Simulation summary

At the r2SCAN meta-GGA level, the (100) surface of cubic Mg4W13Ru12 [I-43m] shows a work function of 4.28 eV.

At the r2SCAN+rVV10 level, Cs3Nb2OCl10 [I4/mmm] shows a magnitude of the O quadrupole coupling constant of 0.183 MHz and a highest NQR transition frequency for O of 0.053 MHz.

According to HSE06 hybrid DFT, tetragonal YTi2Rh3 [P4/mmm] (at the lattice parameters of YHf2Rh3) has a min. optical phonon freq. at Γ (imag. as negative) of 50.09 cm-1.

According to r2SCAN+rVV10, orthorhombic SnSbAs [Imm2] (remark: metallic, and in good metals electrons carry most of the heat) has a bulk-to-shear modulus ratio of 2.06, a v_l of 3.73 km/s, a shear-wave speed c_s of 2.02 km/s, a v_m of 2.26 km/s, a Debye temperature (Θ_D) of 226 K and a κ_ph,min of 0.49 W m⁻¹ K⁻¹.

According to r2SCAN meta-GGA, orthorhombic Ca2RhCu2 [Immm] has a CIELAB lightness L* of 79, a CIELAB red-green coordinate a* of -1, a CIE 1976 b* coordinate of 3 and a C* of 3.

At the HSE06 hybrid DFT level, a substitutional yttrium impurity at the indium site in a-O-In-Ga-Zn (14.3 at.% In, 14.3 at.% Ga and 14.3 at.% Zn, balance O) (averaged over sites) (remark: this method missed its lab check; a learned potential made the glass) shows an E_vert(+1→0) referenced to the valence band maximum of 2.20 eV and a vertical defect level below E_c, charge state +1 to 0 of 0.52 eV.

At the r2SCAN+rVV10 level, monoclinic K2AuTlO [P21/m] shows an E_f of -0.70 eV per atom.

According to r2SCAN+D3(BJ)-ATM, MgHg3ZnTe5 [R3m] (remark: doubtful: the gap is so narrow that the bands may be inverted) has a conduction-band effective mass of 0.03 m_e.

According to r2SCAN meta-GGA, Li on Be's site next to a vacancy of O in wurtzite BeO [P63mc] has a binding energy E_b ((Li_Be-v_O)⁺ formed from Li_Be⁻ + v_O²⁺, energy released on pairing) of 1.79 eV, a binding energy E_b ((Li_Be-v_O)⁰ formed from Li_Be⁻ + v_O⁺, energy released on pairing) of 1.20 eV and a binding energy E_b ((Li_Be-v_O)⁻ formed from Li_Be⁻ + v_O⁰, energy released on pairing) of 0.31 eV.

According to r2SCAN meta-GGA, rhombohedral Li6Pt2Cu [R-3m] has a spectral width of the indefinite-permittivity range of 0.00 eV and a mean interband ε″ (800–2500 nm) of 14.

According to r2SCAN+rVV10, the (110) surface of orthorhombic Ge2SeS [Pmc21] (outermost layer SeS, subsurface Ge) has a surface energy of 0.49 J/m².

According to r2SCAN+rVV10, monoclinic C29H20CoN2O3P [C2] has an electric field gradient V_zz at N of -7.57 ×10²¹ V/m², a nitrogen electric field gradient (EFG) asymmetry parameter of 0.02, a magnitude of the N quadrupole coupling constant of 3.74 MHz, a highest NQR transition frequency for N of 2.82 MHz, an electric field gradient V_zz at Co of 11.0 ×10²¹ V/m² and a cobalt electric field gradient (EFG) asymmetry parameter of 0.07.

According to r2SCAN meta-GGA, elpasolite Rb2KBiF6 has an electron occupation of the 6p subshell per bismuth atom of 1.0, a DOS-weighted average of E − E_VBM over occupied Bi 6p states of -4.07 eV, an electron occupation of the 2p subshell per fluorine atom of 5.7 and a DOS-weighted average of E − E_VBM over occupied F 2p states of -2.77 eV.

In experiments on CH2ClI (Pna21), the volume is 20.71 Å³/atom (180 K, diffraction). According to r2SCAN+rVV10, orthorhombic CH2ClI [Pna21] (remark: doubtful: it relaxed to a cell whose proportions differ from the given one's by over 8%) has a volume of 19.3 A^3/atom.

At the r2SCAN+U+rVV10 level, tetragonal KCrBrCl2 [P4/mmm] shows a 450 nm reflectance of 5 %, a 550 nm reflectance of 2 %, a 633 nm reflectance of 1 % and a 650 nm reflectance of 1 %.

According to r2SCAN meta-GGA, Ca2PdZn3 [R-3m] has an E_f of -0.44 eV per atom.

According to r2SCAN meta-GGA, monoclinic Ba2BiSbO6 has an electron occupation of the 5s subshell per antimony atom of 0.7, a DOS-weighted average of E − E_VBM over occupied Sb 5s states of -8.35 eV, an electron occupation of the 5p subshell per antimony atom of 1.1, a DOS-weighted average of E − E_VBM over occupied Sb 5p states of -5.03 eV, an electron occupation of the 2p subshell per oxygen atom of 5.2 and a DOS-weighted average of E − E_VBM over occupied O 2p states of -2.74 eV.

According to r2SCAN meta-GGA, orthorhombic VWCoIr [Pmmm] has a bulk modulus B of 272 GPa.

According to HSE06 + SOC, conduction-band electrons in cubic PbZrO3 has a Seebeck coefficient α for a doping density of 1e+18/cm³ at 600 K of -536 μV/K, a Seebeck coefficient α for a doping density of 1e+19/cm³ at 600 K of -339 μV/K, a Seebeck coefficient α for a doping density of 1e+20/cm³ at 600 K of -158 μV/K and a Seebeck coefficient α for a doping density of 1e+21/cm³ at 600 K of -48 μV/K.

At the r2SCAN+U level, monoclinic SrLa3NiCoO8 [Pm] shows a bandgap pressure coefficient α_P of -2.6 meV/GPa, a calculated band-gap deformation potential dE_g/d ln V of 0.39 eV, a calculated direct-gap volume deformation potential a_V of 0.39 eV, a volume scaling exponent of the magnetic moment of 0.24 and a K of 152 GPa.

According to r2SCAN meta-GGA, L11 PtCu has an in-plane ρλ product of 6.757 10⁻¹⁶ Ω m² and a c-axis resistivity–mean free path product of 15.31 10⁻¹⁶ Ω m².

According to HSE06 + SOC, conduction-band electrons in rhombohedral LaYO2 [R-3m] has a highest power factor normalised by the relaxation time at 300 K of 14 ×10¹⁰ W/(m K² s), a highest power factor normalised by the relaxation time at 600 K of 32 ×10¹⁰ W/(m K² s) and a highest power factor normalised by the relaxation time at 900 K of 35 ×10¹⁰ W/(m K² s).

According to HSE06 hybrid DFT, triclinic Mn2TiV3(PO4)6 [P1] has a calculated energy gap of 1.79 eV.

At the r2SCAN meta-GGA level, monoclinic Fe2SeS3 [Pm] shows a C46 of -1.3 GPa.

According to r2SCAN meta-GGA, Y10Ge3Si3 [P-62m] has an electron occupation of the 4d subshell per yttrium atom of 2.0, a centre of gravity of the occupied Y 4d states with respect to the Fermi energy of -1.87 eV, an electron occupation of the 4s subshell per germanium atom of 1.4, a centre of gravity of the occupied Ge 4s states with respect to the Fermi energy of -8.42 eV, an electron occupation of the 4p subshell per germanium atom of 3.2 and a centre of gravity of the occupied Ge 4p states with respect to the Fermi energy of -2.15 eV.

At the HSE06@PBE level, trigonal W2Mo2Se3Te5 [P3m1] (under biaxial strain of -4.5% in the (0001) plane, other dimensions fixed) shows a calculated energy gap of 0.87 eV.

At the r2SCAN meta-GGA level, hexagonal Al5C3N [P63/mmc] shows a bandgap pressure coefficient α_P of 0.2 meV/GPa, a calculated band-gap deformation potential dE_g/d ln V of -0.04 eV, a calculated direct-gap volume deformation potential a_V of 0.11 eV and a K of 180 GPa.

At the PBEsol+DMFT level, cubic NiPtPdCu [F-43m] shows a maximum dynamically screened moment of a d shell in the paramagnetic state of 0.648 Bohr magnetons, a largest unscreened (instantaneous) d-shell local moment of 1.073 Bohr magnetons and a quasiparticle mass enhancement 1/Z of 1.742.

At the r2SCAN+rVV10 level, C5H6BiCl4N [Cc] shows a C44 of 1.2 GPa, a C55 of 3.4 GPa, a C66 of 4.5 GPa, a C15 of 2.4 GPa, a C25 of -1.5 GPa and a C35 of -1.6 GPa.

According to HSE06 hybrid DFT, monoclinic TlGaSSe [C2/m] has a calculated direct band gap of 1.468 eV.

At the DFT-LDA level, orthorhombic HgZn4Se4Te [Imm2] shows a volume of 24.1 A^3/atom.

At the r2SCAN+U level, Li2Ni3AsO8 [R-3] (at 300 K) shows a frequency ω at which the normalized cumulative κ_L of 100 nm grains reaches 50% of 114 cm-1 and a frequency ω at which the normalized cumulative κ_L of 100 nm grains reaches 90% of 254 cm-1.